{"compound": "Cu₂Se₃Si", "space_group": "Imm2", "method": "HSE", "ΔEf [eV/atom]": -0.4}
{"compound": "Na2HgO2", "space_group": "I4/mmm", "method": "HSE", "calculated smallest direct band-gap energy Eg,dir [eV]": 3.03}
{"compound": "EuGeO₆Sb", "space_group": "P312", "method": "the free ion's multiplets", "effective paramagnetic moment μ_eff of the isolated f-electron ion at room temperature [μB]": 3.1}
{"compound": "Al₂RhRu", "space_group": "P4/mmm", "method": "r²SCAN", "lowest optical-branch frequency at the BZ center (negative for an imaginary mode) [cm⁻¹]": 159.0, "300 K lattice-scattering resistivity in the basal plane [μΩ cm]": 3.270, "c-axis resistivity due to electron-phonon scattering at room temperature [μΩ cm]": 3.992, "λe-ph": 0.121, "electron MFP at room temperature [nm]": 34.10}
{"compound": "cassiterite (tin dioxide)", "system": "(001) plane strained biaxially by +3%, remaining dimensions unchanged", "expt.": "unstrained SnO2 (P42/mnm): electron mass 0.3 m_e (density-of-states)", "method": "GGA-PBE", "electron effective mass m* [m_0]": 0.16}
{"compound": "CsLiSi₂", "space_group": "I-42d", "method": "r²SCAN", "atomic volume [Å³/atom]": 33}
{"compound": "BiZr₂", "space_group": "I4/mmm", "method": "r2SCAN+rVV10", "atomic volume [Å³/atom]": 24}
{"compound": "LiMgHg", "space_group": "P63/mmc", "method": "r²SCAN", "ρ_calc [g cm⁻³]": 6.83, "energy above the lowest-energy combination of other phases [meV per atom]": 6, "cohesive energy [eV/atom]": 1.56, "DOS at the Fermi level [per eV per atom]": 0.30}
{"compound": "InSb", "space_group": "Pm-3m", "system": "cell parameters taken from RhIn", "method": "GGA-PBE", "remark": "doubtful", "near-Fermi-level density of states (DOS, window half-width ≈ 0.2 eV) [states/eV per atom]": 0.382}
{"compound": "LiNi₃O₄", "space_group": "C2/m", "method": "r2SCAN+U", "net magnetization [μB per atom]": 0.1}
{"compound": "GeNiPdSi", "space_group": "Pmn2₁", "system": "(100) surface plane, 10.0-Å-thick slab", "method": "GGA-PBE", "average nearest-neighbor distance ⟨dNN⟩ [Å]": 2.358, "film thickness measured between the outermost atomic centers [Å]": 8.488, "separation of the closest pair of atoms [Å]": 2.214}
{"compound": "Ca(SCN)₂ (calcium thiocyanate)", "space_group": "Immm", "expt.": "Ca(SCN)2 (C2/c): volume 17.37 Å³/atom (diffraction)", "method": "r²SCAN", "atomic volume [Å³/atom]": 19}